First-principles data

- MoIrPd2 (space group P2/m, No. 10): r2SCAN V/N 14.8 Å³ per atom
- Sr2GeS4 (space group P21, No. 4): r2SCAN V/N 27.1 Å³ per atom
- cubic strontium difluoride, (001) plane strained biaxially by -1.6%: PET-OMat-S (machine-learned potential) strain energy per atom 3.471 meV atom⁻¹, mean in-plane stress σ∥ (positive = tensile) -2.103 GPa
- hexagonal Pd2Ge (space group P-62m, No. 189): phonons alone in r2SCAN, at 300 K r2SCAN electron mean free path at 300 K 10.8 nm
- Zr2P3S (space group P4/nmm, No. 129): r2SCAN+rVV10, from the Fermi surface mean plasma frequency 4.04 eV
- K3BaMgSi (space group P4/nmm, No. 129): PBEsol net magnetization 0.00 μB/atom
- SiGe3O8 (space group Immm): PBEsol V/N 9.0 Å³ per atom
- Ti7NbN8 (space group C2/m, No. 12): SevenNet-l3i5 (machine-learned potential) modulus of rigidity (Hill average) 133.5 GPa, E_VRH 348.6 GPa, polycrystalline Poisson's ratio ν (Hill average) 0.305, longitudinal acoustic velocity (polycrystalline average) 9.122 km/s, polycrystalline transverse sound velocity 4.829 km/s, θD^el 751.2 K
- Cs2O3(ClO4) (space group Imm2): r2SCAN volumetric mass density 3.56 g/cc, E_compound − E_competing phases 49 meV atom⁻¹, cohesive energy 2.97 eV per atom
- B1 potassium bromide, at 3 GPa: PET-OMAD-S (machine-learned potential) modulus of rigidity (Hill average) 9.81 GPa, E_VRH 26.51 GPa, C11 71.66 GPa, C12 8.84 GPa, C44 3.26 GPa, polycrystalline Poisson's ratio ν (Hill average) 0.352; vs measured: KBr (Fm-3m) at ambient pressure: Young's modulus = 27 GPa; KBr (NaCl type, Fm-3m) at ambient pressure: C44 = 5 GPa (single crystal); KBr (cubic, Fm-3m) at ambient pressure: C11 = 34.68 GPa (single crystal, 298 K), C12 = 5.8 GPa (single crystal, 298 K); KBr (rock salt, Fm-3m) at ambient pressure: Poisson's ratio = 0.276 (single crystal, 300 K, Hill average of single-crystal constants, ultrasonic pulse); KBr (rocksalt, Fm-3m) at ambient pressure: shear modulus = 7.2 GPa
- NaIr2Ge2 (space group I4/mmm): r2SCAN theoretical electronic band gap 0.00 eV
- Re2NiRu (space group Cmcm): r2SCAN ΔHf -0.08 eV per atom
- V2TcO6 (space group C2/m): r2SCAN (remark: the magnetic order is undecided) net magnetization 0.56 μB/atom
- LiCoSi2 (space group Fm-3m): r2SCAN volumetric mass density 4.68 g/cc, cohesive energy 4.12 eV per atom, density of states at the Fermi level 0.166 per eV per atom
- MnCrSbO6 (space group P-421m, No. 113): r2SCAN V/N 10.3 Å³ per atom
- NbC (space group P63/mmc), on the lattice of NbN: PET-MAD-S 1.6 (machine-learned potential) C44 198.6 GPa, polycrystalline Poisson's ratio ν (Hill average) 0.205, longitudinal acoustic velocity (polycrystalline average) 8.814 km/s, polycrystalline transverse sound velocity 5.366 km/s, θD^el 800.4 K; vs measured: unstrained NbC (Fm-3m): Debye temperature = 742 K (from elastic constants, per gram-atom of alloy); unstrained NbC (fcc, Fm-3m): Poisson's ratio = 0.21
- PdAu2Cd (space group P4/mmm, No. 123): LDA V/N 16.2 Å³ per atom
- ScVTe10 (space group Amm2, No. 38), 2D sheet, number of layers: 1: PBE+D3(BJ) (remark: doubtful) cleavage energy 0.37 J m⁻²
- Ti3AlGe (space group Pm-3m, No. 221): PET-OMAD-S (machine-learned potential) (remark: without LO-TO splitting) highest-frequency Γ mode without LO–TO splitting 495 cm-1
- Ga3P2As (space group P3m1, No. 156): PET-OMAD-S (machine-learned potential) (remark: without LO-TO splitting) highest-frequency Γ mode without LO–TO splitting 358 cm-1
- tungsten sulfide tetrabromide (WSBr4) (space group I4, No. 79): r2SCAN+rVV10 theoretical electronic band gap 1.49 eV
- LiCo3B2 (space group P6/mmm, No. 191): PBE ΔHf -0.18 eV per atom
- dipotassium telluride (K2Te) (space group Fm-3m, No. 225), (001) plane strained biaxially by +1%: PBEsol bulk elastic modulus 14 GPa
- Th3Si3Br2 (space group C2/m, No. 12): r2SCAN+rVV10 E_compound − E_competing phases 61 meV atom⁻¹
- Ba2LuPaO6 (space group Fm-3m, No. 225): r2SCAN (remark: without LO-TO splitting) highest-frequency Γ mode without LO–TO splitting 783 cm-1
- LiPdVO4 (space group Imma, No. 74): r2SCAN net magnetization 0.00 μB/atom
- K4H3I (space group Pm-3m): LDA ΔHf -0.53 eV per atom
- BaAuRuO5 (space group Cmcm, No. 63): r2SCAN net magnetization 0.00 μB/atom
- CrB-type nickel monoboride, at 12 GPa: LDA V/N 7.4 Å³ per atom; vs measured: NiB (Cmcm) at ambient pressure: volume = 8.02 Å³/atom (diffraction)
- RuIrCuPt (space group P4mm, No. 99): r2SCAN (remark: doubtful) average vF 4.637 10⁵ m/s
- Ba3Ga4Si2 (space group P-62m): r2SCAN volumetric mass density 5.02 g/cc, E_compound − E_competing phases -4 meV atom⁻¹, cohesive energy 3.56 eV per atom, density of states at the Fermi level 0.46 per eV per atom
- palladium monohydride (PdH) (space group Fm-3m, No. 225): r2SCAN net magnetization 0.00 μB/atom